Calculated properties

| compound | space group | system | theory | result | measured |
|---|---|---|---|---|---|
| hexagonal TaB2 | - | - | PET-OMAD-S (machine-learned potential) | lowest optical phonon at the zone centre (negative if imaginary) 388.7 cm⁻¹; mean linear thermal expansion coefficient at 300 K 7.555 10⁻⁶/K; thermal expansion coefficient across the c axis at 300 K -3.174 10⁻⁶/K; thermal expansion coefficient along the c axis at 300 K 29.01 10⁻⁶/K; mean Grüneisen parameter at 300 K 1.965; heat capacity at constant pressure at 300 K 50.91 J/(mol K) | linear thermal expansion coefficient = 8.2 10⁻⁶/K (300 to 1300 K), linear thermal expansion coefficient = 5.85 10⁻⁶/K (polycrystal, in the basal plane, 298 to 1023 K, high-temperature X-ray diffraction), linear thermal expansion coefficient = 7.14 10⁻⁶/K (polycrystal, along c, 298 to 1023 K, high-temperature X-ray diffraction), heat capacity = 48.12 J/(mol K) (298.15 K) |
| Sc16O21 | P-1 | - | a learned potential, harmonic, on a structure that the potential relaxed and DFT didn't | ratio of the lowest phonon gap's upper edge to its lower (1 if there is no gap) by a learned potential 1; zero-point energy by a learned potential 69.5 meV per atom; vibrational entropy at 298 K by a learned potential 588 J/(mol K) | - |
| CuAl3 | P4/mmm | - | DFT (PBEsol) | lowest optical phonon at the zone centre (negative if imaginary) 93.08 cm⁻¹; mean linear thermal expansion coefficient at 300 K 17.63 10⁻⁶/K; thermal expansion coefficient across the c axis at 300 K 17.85 10⁻⁶/K; thermal expansion coefficient along the c axis at 300 K 17.18 10⁻⁶/K; mean Grüneisen parameter at 300 K 2.000; heat capacity at constant pressure at 300 K 95.04 J/(mol K) | - |
| rock-salt TaC | Fm-3m | at 7.5 GPa | PET-OMAD-S (machine-learned potential) | mean linear thermal expansion coefficient at 300 K 5.934 10⁻⁶/K; mean Grüneisen parameter at 300 K 2.134; heat capacity at constant pressure at 300 K 36.54 J/(mol K); entropy at 298.15 K 45.56 J/(mol K) | TaC (Fm-3m) at ambient pressure: linear thermal expansion coefficient = 6.29 10⁻⁶/K (293 to 1373 K), heat capacity = 8.76 cal/(mol K) (298.15 K, low-temperature calorimetry), standard entropy = 42.37 J/(mol K) (298 K) |
| Pb2CdS3 | P-3m1 | - | PET-OMAD-S (machine-learned potential) | lowest optical phonon at the zone centre (negative if imaginary) 47.14 cm⁻¹; mean linear thermal expansion coefficient at 300 K 19.71 10⁻⁶/K; thermal expansion coefficient across the c axis at 300 K -1.542 10⁻⁶/K; thermal expansion coefficient along the c axis at 300 K 62.22 10⁻⁶/K; mean Grüneisen parameter at 300 K 2.158; heat capacity at constant pressure at 300 K 150.12 J/(mol K) | - |
| 2H-LiNbS2 | - | - | PET-OMAD-S (machine-learned potential) | entropy at 298.15 K 87.88 J/(mol K) | - |
| TmZn5 | P6/mmm | - | r²SCAN, quasi-harmonic to first order, at constant pressure, with the electrons' part, if any | heat capacity at constant pressure at 300 K by r2SCAN 149.4 J/(mol K) | - |
| CuAu-ordered InGaSb2 | P-4m2 | - | DFT (PBEsol) | mean linear thermal expansion coefficient at 300 K 6.149 10⁻⁶/K; mean Grüneisen parameter at 300 K 0.678; heat capacity at constant pressure at 300 K 96.44 J/(mol K); entropy at 298.15 K 166.92 J/(mol K) | - |
| MgCdTe2 | P3m1 | - | DFT (PBEsol) | lowest optical phonon at the zone centre (negative if imaginary) 23.43 cm⁻¹; mean linear thermal expansion coefficient at 300 K 3.861 10⁻⁶/K; thermal expansion coefficient across the c axis at 300 K 4.067 10⁻⁶/K; thermal expansion coefficient along the c axis at 300 K 3.449 10⁻⁶/K; mean Grüneisen parameter at 300 K 0.382; heat capacity at constant pressure at 300 K 95.84 J/(mol K) | - |
| La4PdTl12 | Im-3m | - | r²SCAN, quasi-harmonic to first order, at constant pressure, with the electrons' part, if any | heat capacity at constant pressure at 300 K by r2SCAN 442 J/(mol K) | - |
| KBaAlF6 | F-43m | - | PBEsol, harmonic | ratio of the lowest phonon gap's upper edge to its lower (1 if there is no gap) by PBEsol 1.39; zero-point energy by PBEsol 48.9 meV per atom; vibrational entropy at 298 K by PBEsol 251.1 J/(mol K) | - |
| MgCd2Se3 | P3m1 | - | DFT (PBEsol) | lowest optical phonon at the zone centre (negative if imaginary) 29.65 cm⁻¹; mean linear thermal expansion coefficient at 300 K 3.490 10⁻⁶/K; mean Grüneisen parameter at 300 K 0.370; heat capacity at constant pressure at 300 K 142.50 J/(mol K); entropy at 298.15 K 239.28 J/(mol K) | - |